compound; space group; case; theory; remark; average linear CTE at 300 K [ppm/°C]; mean Gruneisen parameter ⟨γ⟩ (300 K); Cp at 300 K [J/(mol K)]; S(298.15 K) [J/(mol K)]; expt.
cubic GeC₇; P4̄3m, no. 215; -; PET-OMAD-S (machine-learned potential); -; 2.528; 1.013; 82.64; 45.304; -
cubic ordered Al₀.₂₅In₀.₇₅Sb; P4̄3m, no. 215; -; PET-OMAD-S (machine-learned potential); -; 6.124; 0.660; 47.90; 82.76; -
cubic Cu₃Rh; Pm3̄m, no. 221; -; DFT (PBEsol); -; 11.84; 2.060; 98.04; 128.64; -
zinc-blende BP; -; 5 GPa; DFT (PBEsol); -; 2.401; 0.640; 28.66; 19.430; "BP (cubic, F-43m) at ambient pressure: heat capacity 29.6 J/(mol K); BP (zincblende, F-43m) at ambient pressure: linear thermal expansion coefficient 3.65 10⁻⁶/K, standard entropy 26.8 J/(mol K) (298.15 K)"
rock-salt BaTe; Fm3̄m, no. 225; -; PET-OMAD-S (machine-learned potential); -; 17.64; 1.638; 50.54; 101.90; standard entropy 99.6 J/(mol K) (298 K)
AlB2-type HfB2; P6/mmm; -; PET-OMAD-S (machine-learned potential); -; 4.854; 1.145; 50.61; 45.69; linear thermal expansion coefficient 5.3 10⁻⁶/K (hexagonal, ceramic, 293 to 1273 K), heat capacity 11.89 cal/(mol K) (293 K), standard entropy 10.2 cal/(mol K) (298 K)
cubic VW₃; Fm3̄m, no. 225; -; DFT (PBEsol); -; 4.671; 1.602; 94.40; 118.92; -
cubic Al₃Cu; Pm3̄m, no. 221; -; PET-OMAD-S (machine-learned potential); -; 10.45; 1.020; 93.00; 128.80; -
cubic ordered Ba₀.₂₅Ca₀.₇₅S; Pm3̄m, no. 221; -; PET-OMAD-S (machine-learned potential); -; 15.16; 1.620; 48.14; 67.24; -
L10 PdPt; P4/mmm, no. 123; -; DFT (PBEsol); -; 9.072; 2.393; 51.16; 75.64; -
cubic Sc₂NiPd; Fm3̄m, no. 225; -; DFT (PBEsol); -; 12.63; 1.883; 99.04; 149.64; -
InSb; -; -; PET-OMAD-S (machine-learned potential); -; 0.335; 0.040; 48.34; 87.78; linear thermal expansion coefficient 5.37 10⁻⁶/K (295 K), Grüneisen parameter 0.5 (298 K), heat capacity 49.6 J/(mol K) (300 K, listed as cv), standard entropy 87.2 J/(mol K) (298 K)
rock-salt CaSe; -; -; DFT (LDA); -; 13.61; 1.451; 48.20; 67.72; heat capacity 11.5 cal/(mol K) (298.15 K), standard entropy 67 J/(mol K) (single crystal, 298 K)
B1 CsH; -; -; DFT (PBEsol); doubtful; 35.94; 0.995; 41.36; 72.26; heat capacity 40.6 J/(mol K) (298 K)
cubic ordered Zr₀.₂₅Ti₀.₇₅N; Pm3̄m, no. 221; -; PET-OMAD-S (machine-learned potential); -; 7.338; 1.768; 38.24; 33.58; -
niningerite (MgS); -; 10 GPa; PET-OMAD-S (machine-learned potential); -; 16.24; 2.308; 44.58; 43.22; "MgS (Fm-3m) at ambient pressure: heat capacity 45.6 J/(mol K) (298.15 K, evaluated compilation), standard entropy 50.4 J/(mol K) (298 K); MgS (cubic, Fm-3m) at ambient pressure: linear thermal expansion coefficient 14.6 10⁻⁶/K"